Calculated properties

Compound; Space group; System; Functional; Volume [Å3/atom]; expt.
NpH3; P63/mmc; -; r2SCAN; 10.3; -
Pd6YSb; P4/mmm, tetragonal; uniaxially strained by +2.4% along [001]; PBEsol; 16.3; -
Zn3Cu9La; C2/m, monoclinic; -; r2SCAN; 13.9; -
M-type TaLuO4; -; -; r2SCAN; 11.8; TaLuO4 (P2/c): volume = 11.92 Å³/atom (diffraction)